DFT results

GFN1-xTB (tight binding) gives C [Fd$\bar{3}$m, cubic] (-0.8% uniaxial strain along [001]) a V/N of 5.5 Å^3/atom. In the lab, unstrained C (Fd-3m) shows a volume of 5.67 Å³/atom (diffraction).

r2SCAN+rVV10 predicts that La$_{2}$CCl$_{2}$ [P$\bar{3}$m1, trigonal] has a net magnetization of 0.00 μ_B/atom.